Values from experiment

- Ba2B2AsH3F18 (P63/mmc, 52 atoms per cell, single crystal, 200 K, single-crystal X-ray diffraction): unit-cell volume (measured) 708.4 Å³
- MnCe3GaS7 (P63, Z = 2): unit-cell volume (measured) 536.2 Å³
- NaMoF6 (Fm-3m, Z = 4, powder X-ray diffraction): unit-cell volume (measured) 550.2 Å³
- C6H9O3N (P212121, 76 atoms per cell, 294 K, diffraction): unit-cell volume (measured) 759.7 Å³
- Ag2WO4 (Fd-3m, 56 atoms per cell, powder): unit-cell volume (measured) 817.4 Å³
- C6H6PO6N (P21, Z = 2, 100 K, diffraction): unit-cell volume (measured) 406.8 Å³
- TiAlCu2 (Fm-3m, Z = 4): unit-cell volume (measured) 218.6 Å³
- C6H9O2N3 (P212121, Z = 4, 295 K, diffraction): unit-cell volume (measured) 714.8 Å³